Simulation summary

Formula & Symmetry & lab value & Functional & Remark & Result \\
\hline
Sn3GeO8 & Immm & - & DFT-HSE06 & - & calculated minimum direct band gap 2.97 eV; calculated E$_{g}$ (with SOC) 2.97 eV; D$_{calc}$ 6.80 g/cm³; decomposition energy (negative if stable) 35 meV per atom \\
Zr$_{3}$Sn$_{2}$S$_{8}$ & C2/m & - & r2SCAN+rVV10 & - & calculated minimum direct band gap 0.96 eV; calculated E$_{g}$ (with SOC) 0.64 eV \\
K2Te3 & Pnma & - & DFT-HSE06 & - & calculated minimum direct band gap 1.52 eV; calculated E$_{g}$ (with SOC) 1.23 eV; calculated lowest direct bandgap including spin-orbit interaction 1.41 eV \\
CaAgScF6 & P42nm & - & DFT-r2SCAN & - & calculated minimum direct band gap 3.77 eV \\
KLiPuBr6 & P-31c & - & DFT-HSE06 & - & calculated minimum direct band gap 2.27 eV \\
Cd2Sn2As3P & C2 & - & DFT-HSE06 & - & calculated minimum direct band gap 0.51 eV; calculated E$_{g}$ (with SOC) 0.44 eV; calculated lowest direct bandgap including spin-orbit interaction 0.44 eV \\
Pr$_{2}$SnS$_{5}$ & Pbam & - & DFT-HSE06 & 4f levels left out & calculated minimum direct band gap 0.71 eV \\
GaTe & R$\bar{3}$m & GaTe (C2/m): band gap = 1.79 eV (roughly, extrapolated from 10 K, by photoreflectance, on a single crystal); GaTe (P63/mmc): smallest direct gap = 1.45 eV (film, optical transmission) & DFT-HSE06 & - & calculated minimum direct band gap 1.24 eV; calculated E$_{g}$ (with SOC) 0.69 eV; calculated lowest direct bandgap including spin-orbit interaction 1.14 eV \\